First-principles data

## Dy2Sn2O7 (Fd-3m)
Boltzmann equation in r2SCAN results
r2SCAN BTE coherent share of κ_lat at 300 K: 14.53 %
anisotropy factor κ_lat(max)/κ_lat(min) at T = 300 K from the BTE with the r2SCAN meta-GGA: 1.00
r2SCAN BTE phonon thermal conductivity κ_ph in the direction of poorest heat conduction at 300 K: 3.45 W m-1 K-1
mean phonon Γ/ω (r2SCAN, 300 K): 3.7 %
r²SCAN-calculated mean κ_ph at 300 K: 3.45 W m-1 K-1

## Zn₂WO₄ (C2/c, monoclinic), Dy dopant on a Zn site, in the growth that favours it most
r2SCAN with HSE06 band edges results
remark: further charges may be stable
energy of formation for net charge +1 with the electron chemical potential at the VBM: 2.02 eV
energy of formation for net charge -1 with the electron chemical potential at the VBM: 4.41 eV
energy of formation for net charge -2 with the electron chemical potential at the VBM: 5.82 eV
energy of formation for net charge -3 with the electron chemical potential at the VBM: 7.06 eV

## Ce₂Rh₂Ga (C2/c, monoclinic)
r²SCAN results
magnetisation μ_0M: 0.19 T
spin polarization at E_F: 47 %

## CdAs₂ (cadmium diarsenide) (P-3m1, trigonal)
HSE results
calculated band-gap energy: 0.0 eV
experiment: CdAs2 (I4122): band gap = 1.0 eV (298 K)

## Y₈P₃Te₄S (R-3m, rhombohedral)
r2SCAN+rVV10 results
electric field gradient V_zz at P: -0.31 ×10²¹ V/m²
EFG asymmetry parameter η at the P site: 0.22
electric field gradient V_zz at S: -0.09 ×10²¹ V/m²
EFG asymmetry parameter η at the S site: 0.00
magnitude of e²qQ/h at the S site: 0.158 MHz
highest nuclear quadrupole resonance frequency of sulfur: 0.079 MHz

## Sr₂CaPd₄Zn₃ (P-4m2, tetragonal)
r²SCAN results
free-carrier plasma energy without interband screening: 3.80 eV
unscreened plasma energy (minimum over polarisation directions): 3.63 eV
lowest volume plasmon energy E_p: 6.79 eV
plasmonic figure of merit −ε′/ε″ at 633 nm: 0.70
fraction of incident sunlight absorbed by an opaque specimen: 37 %
visible light transmittance of a 10 nm film: 38 %

## zircon-type hafnium(IV) silicate, Cl interstitial migration, +1 charge state
HSE results
remark: The lowest form's or the saddle's largest moves, in the smaller cell and then in HSE06, add up to over 0.8 Å, so HSE06's value is less sure
E_mig along [0 0 1]: 0.26 eV

## Fe₂TaS₃ (P2₁/m, monoclinic)
r2SCAN+rVV10 results
electronic density of states at the Fermi level N(E_F): 0.22 per eV per atom

## PSe (C2/m, monoclinic)
r2SCAN+rVV10 results
energy separation between the two highest valence bands: 0.83 eV

## KLiF₂ (P4/nmm, tetragonal)
r²SCAN results
shortest Li–F distance: 1.86 Å
shortest K–F distance: 2.64 Å

## Y₃Fe₂Si₃ (Cmcm, orthorhombic)
r²SCAN results
paramagnetic Curie temperature θ_p: -372 K

## Mn2PbAs (P-3m1)
r²SCAN results
average volume per atom: 22 Å^3/atom

## V₁₂RuSi₃ (Pmmm, orthorhombic)
r²SCAN results
R(450 nm): 59 %
R(550 nm): 61 %
R(633 nm): 64 %
R(650 nm): 65 %

## non-crystalline Si–P–Ti–B–O (16.5 at.% Si, 6.6 at.% P, 5.3 at.% Ti, 4.6 at.% B and 67 at.% O)
r2SCAN with HSE06's shift results
remark: a learned potential made the glass
calculated Tauc band gap: 4.782 eV
RI at 633 nm: 1.598

## TlHoCoCl6 (P312)
r2SCAN+U+rVV10 results
E_form: -1.8 eV per atom

## C₁₀H₁₀Cl₄N₂Pt (C2/m, monoclinic)
HSE06+D3(BJ) results
electron band mass: 2.46 m_0

## C₁₂H₄I₄O₂S₄ (P-1, triclinic), at 3 GPa
r2SCAN+D3(BJ) results
unit cell dimension a: 6.593 Å
b-axis length: 7.047 Å
c-axis lattice parameter: 9.442 Å
mass per unit volume: 3.548 g/cc
average nearest-neighbor distance: 1.423 Å
shortest center-to-vertex distance in the S coordination polyhedron: 1.712 Å
experiment: C12H4I4O2S4 (P-1): a = 7.1, b = 7.729, c = 9.751 Å (single crystal, 300 K, synchrotron single-crystal X-ray diffraction, on the paper's own axes)

## NdFe3(BO3)4 (R32), (01-12) surface, ending in half a plane of O over FeB, half a plane of O and O, from the bulk band edges
HSE results
remark: 4f levels left out
CBM depth below vacuum: 3.7 eV

## Mg₅ZrAg₆ (Immm, orthorhombic)
r²SCAN results
calculated band-gap energy: 0.0 eV

## GeTe₂ (germanium ditelluride) (P2₁/c, monoclinic), temperature: 900, bands: hse06, carriers: holes, doping: 19
perturbation theory (r2SCAN) results
high-frequency dielectric constant used as input to AMSET: 12.6

## Cs₂Mg₂CdS₄ (Ibam, orthorhombic), Ag dopant on a Cd site
r2SCAN+rVV10, against HSE06's band edges results
acceptor CTL w.r.t. VBM: 1.56 eV
energy separation between the deepest defect level and the nearest band edge: 1.56 eV
E_peak of the acceptor emission: 1.79 eV
classical capture barrier: 1.54 eV

## GeSi (C2/m)
r²SCAN results
√⟨u²⟩ per Cartesian component for Ge at 298 K: 0.083 Å
√⟨u²⟩ per Cartesian component for Si at 298 K: 0.083 Å

## millerite (NiS) (R3m)
LDA results
unit cell dimension a: 9.311 Å
c-axis lattice parameter: 3.072 Å
experiment: a = 9.59, c = 3.15 Å (B13 millerite)

## Ba₄NiBiO₈ (Cmmm, orthorhombic)
SevenNet-0 (machine-learned potential) results
bulk modulus K: 68 GPa